| Crystal | Symmetry | System | Functional | Remark | Result | experiment |
|---|---|---|---|---|---|---|
| PbBe(OH)4 | P21 | compare: mixture | RPBE | - | volume calculated with the RPBE functional 12.93 Å³/atom; RPBE enthalpy of formation ΔHf at 0 K -1.255 eV per atom | - |
| NbNTe | P4/nmm | compare: mixture | RPBE | - | volume calculated with the RPBE functional 24.92 Å³/atom; RPBE enthalpy of formation ΔHf at 0 K -0.465 eV per atom; highest RPBE on-site magnetic moment 0.13 Bohr magnetons | - |
| Lu3Ni2TaO9 | P212121 | compare: mixture | RPBE | - | volume calculated with the RPBE functional 11.88 Å³/atom; RPBE enthalpy of formation ΔHf at 0 K -2.419 eV per atom; highest RPBE on-site magnetic moment 1.49 Bohr magnetons | - |
| Co2(CN2)3 | R-3c | compare: elements | RPBE | - | volume calculated with the RPBE functional 10.34 Å³/atom; RPBE enthalpy of formation ΔHf at 0 K 0.396 eV per atom | - |
| LuAl2Si2 | P-3m1 | compare: mixture | RPBE | - | volume calculated with the RPBE functional 19.90 Å³/atom; RPBE enthalpy of formation ΔHf at 0 K -0.307 eV per atom | - |
| tetragonal Lu2Ge2O7 | - | compare: structure | RPBE | - | volume calculated with the RPBE functional 13.37 Å³/atom; RPBE enthalpy of formation ΔHf at 0 K -2.385 eV per atom | volume = 12.57 Å³/atom (diffraction) |
| K2Si4S9 | P1 | compare: mixture | RPBE | - | volume calculated with the RPBE functional 28.24 Å³/atom; RPBE enthalpy of formation ΔHf at 0 K -0.764 eV per atom | - |
| BaMo3Te3 | P63/m | compare: mixture | RPBE | - | volume calculated with the RPBE functional 27.54 Å³/atom; RPBE enthalpy of formation ΔHf at 0 K -0.571 eV per atom | - |
| PrFe2Si2 | I4/mmm | compare: elements | RPBE | 4f levels left out | volume calculated with the RPBE functional 16.34 Å³/atom; RPBE enthalpy of formation ΔHf at 0 K -0.553 eV per atom | volume = 16.21 Å³/atom (diffraction) |
| rhombohedral LaGaO3 | R-3c | compare: mixture | RPBE | - | volume calculated with the RPBE functional 12.51 Å³/atom; RPBE enthalpy of formation ΔHf at 0 K -2.457 eV per atom | volume = 11.91 Å³/atom (diffraction) |
| K2TaSbO6 | Fm-3m | compare: mixture | RPBE | - | volume calculated with the RPBE functional 13.31 Å³/atom; RPBE enthalpy of formation ΔHf at 0 K -1.888 eV per atom | - |
| SrBe2CrN4 | P31c | compare: mixture | RPBE | - | volume calculated with the RPBE functional 12.54 Å³/atom; RPBE enthalpy of formation ΔHf at 0 K -0.679 eV per atom | - |
| UVB4 | Cmmm | compare: structure | RPBE | - | volume calculated with the RPBE functional 10.11 Å³/atom; RPBE enthalpy of formation ΔHf at 0 K -0.656 eV per atom; highest RPBE on-site magnetic moment 0.81 Bohr magnetons | - |
| FeTiTe | F-43m | compare: mixture | RPBE | - | volume calculated with the RPBE functional 17.33 Å³/atom; RPBE enthalpy of formation ΔHf at 0 K -0.434 eV per atom | - |
| Ni2Sb | Pnma | compare: mixture | RPBE | - | volume calculated with the RPBE functional 14.77 Å³/atom; RPBE enthalpy of formation ΔHf at 0 K -0.050 eV per atom | - |
| CaFe2O4 | Fd-3m | compare: mixture | RPBE | - | volume calculated with the RPBE functional 12.74 Å³/atom; RPBE enthalpy of formation ΔHf at 0 K -1.557 eV per atom; highest RPBE on-site magnetic moment 3.72 Bohr magnetons | CaFe2O4 (Pnma): formation enthalpy = -1480 kJ/mol (298 K, thermochemical tables) |